DFT results

rutile zinc fluoride
functional: r²SCAN0
rigidity modulus μ of the isotropic aggregate: 41.2 GPa
polycrystalline Young's modulus E: 111 GPa
isotropic transverse contraction ratio: 0.349
elastic stiffness c11: 142 GPa
elastic stiffness c12: 110 GPa
elastic stiffness c13: 100 GPa
lab value: shear modulus 39.37 GPa (rutile, 296 K, Hill average from single-crystal elastic constants, ultrasonic pulse), Poisson's ratio 0.341 (rutile, 298 K, Hill average of single-crystal constants, ultrasonic pulse), C11 125.5 GPa, C12 91.8 GPa, C13 83 GPa

cubic aluminum antimonide (F-43m)
functional: vdW-DF2
rigidity modulus μ of the isotropic aggregate: 27.5 GPa
polycrystalline Young's modulus E: 67.4 GPa
isotropic transverse contraction ratio: 0.226
elastic stiffness c11: 67.1 GPa
elastic stiffness c12: 28.0 GPa
elastic stiffness c13: 28.0 GPa
lab value: shear modulus 31.9 GPa, Young's modulus 83 GPa (polycrystal, 298 K), Poisson's ratio 0.33 (zincblende), C11 87.65 GPa, C12 44.2 GPa (300 K)

cubic platinum diarsenide (Pa-3)
functional: revTPSS
rigidity modulus μ of the isotropic aggregate: 89.9 GPa
polycrystalline Young's modulus E: 225 GPa
isotropic transverse contraction ratio: 0.249
elastic stiffness c11: 313 GPa
elastic stiffness c12: 67.4 GPa
elastic stiffness c13: 67.4 GPa

rock-salt NaCl (Fm-3m)
functional: r²SCANh
rigidity modulus μ of the isotropic aggregate: 17.1 GPa
polycrystalline Young's modulus E: 42.5 GPa
isotropic transverse contraction ratio: 0.241
elastic stiffness c11: 58.9 GPa
elastic stiffness c12: 11.6 GPa
elastic stiffness c13: 11.6 GPa
lab value: shear modulus 14.7 GPa (polycrystal, 98% dense), Young's modulus 40 GPa (rock salt), Poisson's ratio 0.25 (rock salt), C11 49.1 GPa (293 K), C12 12.4 GPa (single crystal, 298 K, adiabatic)

NbFeSb (F-43m)
functional: PBE
rigidity modulus μ of the isotropic aggregate: 80.5 GPa
polycrystalline Young's modulus E: 208 GPa
isotropic transverse contraction ratio: 0.292
elastic stiffness c11: 312 GPa
elastic stiffness c12: 94.2 GPa
elastic stiffness c13: 94.2 GPa

scheelite-type BaMoO4 (I41/a)
functional: LAK
rigidity modulus μ of the isotropic aggregate: 26.9 GPa
polycrystalline Young's modulus E: 71.2 GPa
isotropic transverse contraction ratio: 0.325
elastic stiffness c11: 102 GPa
elastic stiffness c12: 60.3 GPa
elastic stiffness c13: 49.3 GPa

frankdicksonite (barium fluoride)
functional: HSE06+D3
rigidity modulus μ of the isotropic aggregate: 26.1 GPa
polycrystalline Young's modulus E: 68.7 GPa
isotropic transverse contraction ratio: 0.315
elastic stiffness c11: 96.4 GPa
elastic stiffness c12: 44.8 GPa
elastic stiffness c13: 44.8 GPa
lab value: shear modulus 25.5 GPa (298 K, Hill average of single-crystal elastic constants, ultrasonic), Young's modulus 65 GPa (cubic, polycrystal, 293 K), Poisson's ratio 0.31 (cubic, 293 K, polycrystal average from single-crystal data), C11 90.7 GPa (293 K), C12 40 GPa (CaF2 type, single crystal, 298 K)

Be3Al2Si6O18 (P6/mcc)
functional: rev-vdW-DF2
rigidity modulus μ of the isotropic aggregate: 72.5 GPa
polycrystalline Young's modulus E: 191 GPa
isotropic transverse contraction ratio: 0.316
elastic stiffness c11: 290 GPa
elastic stiffness c12: 124 GPa
elastic stiffness c13: 116 GPa
lab value: shear modulus 78.8 GPa (beryl, single crystal, 298 K), Poisson's ratio 0.309 (beryl, single crystal, 298 K, sample of density 2.698 g/cm3, Hill average from single-crystal elastic constants, ultrasonic pulse), C11 290 GPa (beryl), C12 128.9 GPa (hexagonal, single crystal, 298 K), C13 114.5 GPa (beryl, single crystal, 298 K)

NaCl-type sodium iodide
functional: RPBE
rigidity modulus μ of the isotropic aggregate: 7.07 GPa
polycrystalline Young's modulus E: 17.8 GPa
isotropic transverse contraction ratio: 0.259
elastic stiffness c11: 22.1 GPa
elastic stiffness c12: 7.4 GPa
elastic stiffness c13: 7.4 GPa
lab value: shear modulus 8.4 GPa, Young's modulus 21.85 GPa (NaCl structure, polycrystal, 298 K, Voigt-Reuss-Hill average of single-crystal constants, from single-crystal elastic constants), Poisson's ratio 0.28 (single crystal, 300 K, isotropic average of handbook single-crystal elastic constants), C11 30.25 GPa (NaCl structure, single crystal, 298 K, adiabatic, ultrasonic), C12 8.8 GPa (295 K)

bixbyite scandium oxide
functional: revTPSS
rigidity modulus μ of the isotropic aggregate: 81.7 GPa
polycrystalline Young's modulus E: 212 GPa
isotropic transverse contraction ratio: 0.297
elastic stiffness c11: 272 GPa
elastic stiffness c12: 125 GPa
elastic stiffness c13: 125 GPa
lab value: shear modulus 90 GPa (cubic, 293 K), Young's modulus 221 GPa, Poisson's ratio 0.288 (polycrystal, 99.8% dense, ultrasonic pulse-echo)

rock-salt terbium nitride
functional: optB86b-vdW
rigidity modulus μ of the isotropic aggregate: 127 GPa
polycrystalline Young's modulus E: 305 GPa
isotropic transverse contraction ratio: 0.200
elastic stiffness c11: 358 GPa
elastic stiffness c12: 75.3 GPa
elastic stiffness c13: 75.3 GPa

scheelite zirconium germanate
functional: r2SCAN
rigidity modulus μ of the isotropic aggregate: 96.0 GPa
polycrystalline Young's modulus E: 252 GPa
isotropic transverse contraction ratio: 0.314
elastic stiffness c11: 420 GPa
elastic stiffness c13: 138 GPa
elastic stiffness c33: 318 GPa

cubic niobium-tin
functional: rVV10
rigidity modulus μ of the isotropic aggregate: 32.6 GPa
polycrystalline Young's modulus E: 91.7 GPa
isotropic transverse contraction ratio: 0.405
elastic stiffness c11: 225 GPa
elastic stiffness c12: 129 GPa
elastic stiffness c13: 129 GPa
lab value: Young's modulus 130 GPa (A15, polycrystal, 300 K, reacted layer, about 1-2 at.% Cu, slightly Sn-poor, vibrating reed), C11 253.8 GPa (single crystal, 300 K, 24.5 at.% Sn, ultrasonic), C12 112.4 GPa (A15, single crystal)

monoclinic NaVSi2O6 (C2/c)
functional: revPBE
rigidity modulus μ of the isotropic aggregate: 64.9 GPa
polycrystalline Young's modulus E: 162 GPa
isotropic transverse contraction ratio: 0.248
elastic stiffness c11: 193 GPa
elastic stiffness c12: 79.4 GPa
elastic stiffness c13: 45.4 GPa

MnP-type NiSi (Pnma)
functional: vdW-DF2
rigidity modulus μ of the isotropic aggregate: 65.1 GPa
polycrystalline Young's modulus E: 166 GPa
isotropic transverse contraction ratio: 0.272
elastic stiffness c11: 206 GPa
elastic stiffness c12: 109 GPa
elastic stiffness c13: 76.3 GPa
lab value: NiSi (Pnma): Young's modulus 132 GPa (average for polycrystalline thin film)

cubic strontium (Fm-3m)
functional: B3LYP
rigidity modulus μ of the isotropic aggregate: 3.09 GPa
polycrystalline Young's modulus E: 8.45 GPa
isotropic transverse contraction ratio: 0.365
elastic stiffness c11: 12.9 GPa
elastic stiffness c12: 9.2 GPa
elastic stiffness c13: 9.2 GPa
lab value: shear modulus 6.03 GPa, Young's modulus 15.7 GPa (α (A1), 298 K), Poisson's ratio 0.28 (α (A1), 298 K), C11 17 GPa (from measured phonon spectra), C12 12.04 GPa (from measured phonon spectra)

perovskite europium titanate (Pm-3m)
functional: BLYP
rigidity modulus μ of the isotropic aggregate: 94.4 GPa
polycrystalline Young's modulus E: 238 GPa
isotropic transverse contraction ratio: 0.262
elastic stiffness c11: 299 GPa
elastic stiffness c12: 100 GPa
elastic stiffness c13: 100 GPa
lab value: Young's modulus 280 GPa (from the resonant ultrasound elastic moduli of Li et al.), C11 307.2 GPa (cubic perovskite, single crystal, 288 K, resonant ultrasound spectroscopy), C12 107.1 GPa (at 288 K, by resonant ultrasound spectroscopy, on a single crystal)

cubic rubidium borohydride (F-43m)
functional: vdW-DF2
rigidity modulus μ of the isotropic aggregate: 8.07 GPa
polycrystalline Young's modulus E: 20.5 GPa
isotropic transverse contraction ratio: 0.270
elastic stiffness c11: 36.0 GPa
elastic stiffness c12: 4.3 GPa
elastic stiffness c13: 4.3 GPa

hexagonal CrH (P63/mmc)
functional: HSEsol
rigidity modulus μ of the isotropic aggregate: 79.7 GPa
polycrystalline Young's modulus E: 189 GPa
isotropic transverse contraction ratio: 0.184
elastic stiffness c11: 220 GPa
elastic stiffness c12: 46.8 GPa
elastic stiffness c13: 46.7 GPa

C15 ZrCr2 (Fd-3m)
functional: rVV10
rigidity modulus μ of the isotropic aggregate: 57.3 GPa
polycrystalline Young's modulus E: 156 GPa
isotropic transverse contraction ratio: 0.357
elastic stiffness c11: 252 GPa
elastic stiffness c12: 146 GPa
elastic stiffness c13: 146 GPa